First-principles data

Formula  Space group  System  experiment  Method  Result
Cs$_{2}$NaInH$_{6}$  P$\bar{3}$m1, trigonal  -  -  r²SCAN  E$_{form}$ -0.2 eV per atom
LiNa5PSb  #187  -  -  r²SCAN  mass per unit volume 2.34 g/cm^3; ΔE vs. competing phases 26 meV atom⁻¹; cohesive energy of the solid 2.16 eV per atom
InSbSTe$_{2}$  R3m, rhombohedral  2D sheet, 1 layer  -  PET-OMat-S+D3(BJ) (machine-learned potential)  cleavage energy E$_{cl}$ 0.4 J/m²
MgO  -  -  band gap = 7.8 eV (direct)  GW (G₀W₀@PBE)  theoretical E$_{g}$ (direct) 7.205 eV
Li$_{2}$Hg$_{2}$In  I4mm, tetragonal  -  -  PBE  theoretical E$_{g}$ 0.0 eV
Cs$_{2}$PbB$_{6}$O$_{12}$  P$\bar{3}$, trigonal  -  -  HSE06  theoretical lowest direct bandgap 4.89 eV
NiBeSi  P4/nmm, tetragonal  -  -  r²SCAN  magnetic moment 0.0 μB per atom
MoSi2-type Ti$_{2}$Pd  I4/mmm, tetragonal  +1.5% biaxial strain in the (001) plane  unstrained Ti2Pd (I4/mmm): volume = 16.00 Å³/atom (diffraction)  r²SCAN  cell volume per atom 16 Å³ per atom
AcCdInO$_{4}$  P2$_{1}$/c, monoclinic  -  -  r²SCAN  theoretical lowest direct bandgap 2.09 eV
BaCu2S2  I4/mmm  +3% biaxial strain in the (001) plane  unstrained BaCu2S2 (Pnma): volume = 19.67 Å³/atom (diffraction)  AM05  cell volume per atom 19 Å³ per atom
purple plague (AuAl$_{2}$)  Fm$\bar{3}$m, cubic  -  formation enthalpy = -30.2 kcal/mol, or -0.437 eV/atom (298 K)  revPBE  E$_{form}$ -0.4 eV per atom
Ca2SbCl  R-3m  -  -  r2SCAN+rVV10  magnetic moment 0.0 μB per atom
Ga$_{4}$Te$_{2}$SeS  P3m1, trigonal  -  -  r2SCAN+D3(BJ)  theoretical E$_{g}$ (direct) 0.752 eV
K3ZnH5  I4/mcm  -  -  r²SCAN  magnetic moment 0.0 μB per atom
TaNb  Pm$\bar{3}$m, cubic  -  -  r²SCAN  mass per unit volume 12.60 g/cm^3; ΔE vs. competing phases 11 meV atom⁻¹; cohesive energy of the solid 7.19 eV per atom; density of states at the Fermi energy 1.33 per eV per atom
antiperovskite Ca$_{3}$NSb  -  -3% biaxial strain in the (111) plane  unstrained Ca3NSb (cubic antiperovskite, Pm-3m): a = 4.854 Å  PBEsol  a-axis length 4.737 Å; mass per unit volume 4.004 g/cm^3; mean NN distance 2.555 Å; shortest Ca–neighbor distance in the first coordination shell 2.369 Å; longest center-to-vertex distance in the Ca coordination polyhedron 2.369 Å; out-of-plane strain ε$_{⊥}$ for the (111) orientation 1.339 %